DFT results

Compound & Space group & Case & Functional & Remark & Intrinsic resistivity at 300 K [uOhm cm] & expt. \\
\hline
δ-AuSn & - & (11-20) in-plane biaxial strain of +1.6% & GGA-PBEsol & - & 11.1 & unstrained AuSn (P63/mmc): resistivity 11.1 μΩ cm (298 K) \\
TiN & - & [001] axis strained by +3.6%, remaining dimensions unchanged & GGA-PBEsol & - & 18.3 & unstrained TiN (Fm-3m): resistivity 25 μΩ cm (bulk) \\
TaMo & No. 129 & - & GGA-PBEsol & - & 6.6 & - \\
Th3Al2Si3H & No. 189 & - & r²SCAN & - & 42.4 & - \\
TaN & No. 189 & at a pressure of 6 GPa & GGA-PBEsol & - & 10.1 & TaN (ε, P-62m) at ambient pressure: resistivity 128 μΩ cm \\
NbRu3Al2 & No. 164 & - & GGA-PBEsol & - & 17.4 & - \\
Sc2O & I41/amd & - & r²SCAN & - & 53.2 & - \\
LuPd3 & Pm-3m & - & GGA-PBEsol & - & 10.2 & - \\
LuMgPdIn4 & No. 123 & - & GGA-PBEsol & - & 12.1 & - \\
CsCl-type TiOs & - & - & r²SCAN & - & 4.3 & - \\
Zr3Pb & No. 139 & - & r²SCAN & - & 58.4 & - \\
hcp Y & P63/mmc & -1.5% biaxial strain in the (11-20) plane & GGA-PBEsol & - & 49.1 & unstrained Y (α, P63/mmc): resistivity 55 μΩ cm (298 K) \\
ordered Ta0.5Nb0.5C & No. 164 & - & GGA-PBEsol & - & 31.3 & - \\
SrCuGe3 & No. 107 & - & GGA-PBEsol & - & 16.0 & - \\
NaTl-type LiGa & - & - & GGA-PBEsol & doubtful & 36.2 & - \\
HfTiC & No. 65 & - & GGA-PBEsol & - & 24.7 & - \\
Pd5ZnSe & P4/mmm & - & r²SCAN & - & 28.8 & - \\
TaWGe4 & No. 123 & - & GGA-PBEsol & - & 18.1 & - \\
CaF2-type PtGa2 & - & +1.12% shear deformation between [110] and [001] & GGA-PBEsol & - & 11.1 & unstrained PtGa2 (Fm-3m): resistivity 19.05 μΩ cm (single crystal, 293 K, four-probe) \\
LiNiGa2 & Fm-3m & - & r²SCAN & - & 7.2 & - \\
TiTaC2 & No. 166 & - & r²SCAN & - & 15.8 & - \\
Ta & Im-3m & +1% biaxial strain in the (001) plane & r²SCAN & - & 15.0 & unstrained Ta (Im-3m): resistivity 12.4 μΩ cm (bulk) \\
B2 CoAl & - & - & r²SCAN & - & 3.5 & resistivity 14 μΩ cm (295 K) \\
WMoCSi & No. 156 & - & GGA-PBEsol & - & 20.3 & - \\
Mo3Cu & No. 221 & - & GGA-PBEsol & - & 10.6 & - \\
NbZn2Ga & No. 123 & - & r²SCAN & - & 7.1 & - \\
L12 Ni3Ge & Pm-3m & at 12 GPa & r²SCAN & doubtful & 32.2 & - \\
Zr3HgN & Pm-3m & - & GGA-PBEsol & - & 62.2 & - \\
V2GeC & No. 194 & - & GGA-PBEsol & - & 22.8 & resistivity 36 μΩ cm (300 K) \\
LiZnGa2 & P4/mmm & - & GGA-PBEsol & - & 6.5 & - \\